When Y2Ir5Zn5 (Pmmm) is calculated with r2SCAN, the reflectance at 450 nm is 54 %, the reflectance at 550 nm is 58 %, the reflectance at 633 nm is 62 % and the reflectance at 650 nm is 62 %.
We ran r2SCAN on Y4GaS2 (Cmcm) and found that its bulk modulus B is 78.0 GPa.
As measured, unstrained CrN (Fm-3m) has a volume of 8.92 Å³/atom (diffraction). We ran r2SCAN on CrN (I4/mmm) (-2% biaxial strain parallel to (110)) and found that its cell volume per atom is 8.7 Å³/atom.
When CsOsIrP2 (I-4m2) is calculated with r2SCAN, the ωp is 2.80 eV, the square root of the mean-square Fermi velocity is 5.64 ×10⁵ m/s, the ρλ is 36.7 ×10⁻¹⁶ Ω m², the lowest plasma frequency ωp is 0.53 eV, the maximum plasma frequency is 3.41 eV and the ρλ product along the best axis is 25.0 ×10⁻¹⁶ Ω m².
When FeCo3N (Pm-3m) is calculated with r2SCAN, the incompressibility is 235 GPa.
When Ru2ZrGa (P4/mmm) is calculated with r2SCAN, the small-sphere absorption in water over the 400–700 nm range is 8.0 μm²/μm³ and the small-sphere absorption in water over the 700–1350 nm range is 8.0 μm²/μm³.
When Li2BaBe4O6 (P4/ncc) (T = 300 K) is calculated with r2SCAN, the frequency at 50% cumulative lattice thermal conductivity for 100 nm grains is 86 cm⁻¹ and the frequency at 90% cumulative lattice thermal conductivity for 100 nm grains is 407 cm⁻¹.
We ran r2SCAN on TaRuRhIn (F-43m) and found that its small-sphere absorption in water over the 400–700 nm range is 6.6 μm²/μm³ and its small-sphere absorption in water over the 700–1350 nm range is 3.6 μm²/μm³.
We ran HSE06 on FePTe (P2_1/c) and found that its crystal density is 7.315 g/cm3, its mean NN distance is 2.315 angstrom, its cell length a is 5.990 angstrom, its unit-cell edge length b is 5.932 angstrom, its unit cell dimension c is 5.982 angstrom and its conventional-cell β is 113.7 °.
When Sr2Cu2S3 (C2/m) is calculated with r2SCAN, the b-axis hole mass mh,b is 0.63 m0, the hole effective mass at 6° from the a axis is 1.0 m0 and the hole effective mass at 6° from the normal to the ab plane is 8.1 m0.
We ran PET-OMat-S (machine-learned potential) on Ba2ZnO3 (Immm) (under uniaxial strain of +2% in the [100] direction, other dimensions fixed) and found that its ΔE vs. the undeformed cell is 2.470 meV/atom and its uniaxial stress (tension positive) is 2.138 GPa.
When defect chalcopyrite HgGa2Se4 (I-4) is calculated with r2SCAN with spin–orbit coupling, the conductivity-to-relaxation-time ratio (undoped, a direction, 900 K) is 0.0015 ×10¹⁸ per Ω m s and the σcc/τ at zero doping and T = 900 K is 0.00098 ×10¹⁸ per Ω m s.
We ran r2SCAN on Hf3Zr3FeSn2 (P-62m) and found that its ωp is 3.68 eV, its square root of the mean-square Fermi velocity is 3.66 ×10⁵ m/s, its ρλ is 14.6 ×10⁻¹⁶ Ω m², its lowest plasma frequency ωp is 2.12 eV, its maximum plasma frequency is 5.62 eV and its ρλ product along the best axis is 6.98 ×10⁻¹⁶ Ω m².
When TlPVO4 (C2/c) is calculated with r2SCAN, the maximum local spin moment is 2.620 μB.
We ran r2SCAN on CoNb4C2S4 (P2/m) and found that its C11 is 282 GPa, its C12 is 82.1 GPa, its C13 is 62.1 GPa, its C22 is 305 GPa, its C23 is 73.0 GPa and its C33 is 194 GPa.
When K6Br5F (C2/m) is calculated with r2SCAN+rVV10, the K 3p PDOS per atom integrated over occupied states is 6.0, the mean energy of the filled potassium 3p states measured from the valence band edge is -11.54 eV, the Br 4p PDOS per atom integrated over occupied states is 5.8, the mean energy of the filled bromine 4p states measured from the valence band edge is -0.61 eV, the F 2p PDOS per atom integrated over occupied states is 5.8 and the mean energy of the filled fluorine 2p states measured from the valence band edge is -1.46 eV.
We ran r2SCAN+U+rVV10 shifted to the HSE06 gap on CsAgMoCl6 (P312) and found that its computed absorption threshold measured from the band-gap energy is 0.13 eV, its optical absorption edge at 10 μm⁻¹ (direct transitions only) is 1.55 eV, its direct-transition absorption coefficient α(589 nm) is 0.36 per μm and its ideal solar conversion efficiency of a 0.5 micron thick PV cell without phonon-assisted absorption is 21.4 %.
We ran r2SCAN on ZnInGaTe4 (I-4) (remark: without LO-TO splitting) and found that its highest phonon wavenumber at q = 0 (without LO–TO splitting) is 217 cm⁻¹.
When Rb6AmO6 (R-3) is calculated with r2SCAN, the CBM effective mass is 25.00 m0.
We ran HSE06 on Cd4HgSe5 (R3m) (at 2 GPa) and found that its computed VBM–CBM gap is 1.02 eV.
When BaPd2Bi2 (P2_1/m) is calculated with r2SCAN+rVV10 (remark: metallic, and in good metals electrons carry most of the heat), the compressional wave velocity is 3.18 km s⁻¹, the S-wave velocity VS is 1.44 km s⁻¹, the vm is 1.62 km s⁻¹, the characteristic Debye temperature Θ is 163 K and the theoretical minimum κL is 0.38 W m-1 K-1.
We ran G0W0 from HSE06 with spin-orbit coupling on TlSbTe2 (R-3m) and found that its E_inv (G0W0, negative for inverted bands) is 0.12 eV, its energy margin of the topological classification (G0W0) is 0.12 eV and its lasting inversion energy E_inv at the G_0W_0 level is 0.12 eV.
When Al2Se3 (Cc) is measured, the band gap is 3.1 eV (α, monoclinic) and the band gap is 3.1 eV. We ran GW (G0W0 from r2SCAN) on Al2Se3 (Cc) and found that its computed smallest direct gap is 3.57 eV, its quasi-particle pole strength at the valence band top is 0.78, its Z_CBM is 0.81, its computed Eg (with SOC) is 3.55 eV and its computed minimum vertical band gap in the presence of SOC is 3.55 eV.
When CuAu8As (P-31m) is calculated with PBEsol, the shear modulus is 22 GPa and the Young's modulus is 64 GPa.
When an orthorhombic AlInN2(010) [wurtzite (10-10)]/cubic SrN2O6(111) junction is calculated with r2SCAN+rVV10, the ideal work of separation (W_sep) is 0.50 J/m2, the shortest interatomic distance across the interface is 2.32 angstrom and the interface dipole (ID) is 0.22 eV.
We ran r2SCAN on Pd3Hg (I4/mmm) and found that its unscreened Drude ħω_p is 4.69 eV, its smallest principal Drude plasma energy ħω_p is 4.15 eV, its plasmonic quality factor −ε1/ε2 at 633 nm is 0.49, its solar absorptance of an opaque sample is 36 %, its T_vis of a 10 nm film is 28 % and its hyperbolic bandwidth is 0.00 eV.
We ran r2SCAN+rVV10 with HSE06 band edges on an As monovacancy in AsP5 (Cm) and found that its E(0/−1) - E_VBM is 0.05 eV and its E_CBM - E(0/−1) is 0.72 eV.
When CdNbO3F (P2_1/m) is calculated with r2SCAN, the average Bader charge of Cd is 1.44 e, the average Bader charge of Nb is 2.85 e, the average Bader charge of O is -1.17 e and the average Bader charge of F is -0.78 e.
We ran r2SCAN on Rh3Zn2 (P4/mmm) and found that its imaginary dielectric function ε2 (interband only) at 3 eV is 12 and its imaginary dielectric function ε2 (interband only) at 5 eV is 4.9.
When Ba2AlPaS6 (Fm-3m) is calculated with r2SCAN+rVV10, the E_hull is 24 meV/atom, the cohesive energy per atom is 5.34 eV atom⁻¹, the crystal density is 4.91 g/cm3 and the ΔEf with SOC is -2.000 eV atom⁻¹.
We ran r2SCAN on Li6Eu2P5 (I4/mmm) and found that its Eu atomic magnetic moment μ(Eu) is 6.70 μB.
When YFe4As2 (P4_2/mnm) is calculated with r2SCAN, the Fe–As nearest-neighbor distance is 2.46 angstrom and the Y–As nearest-neighbor distance is 2.95 angstrom.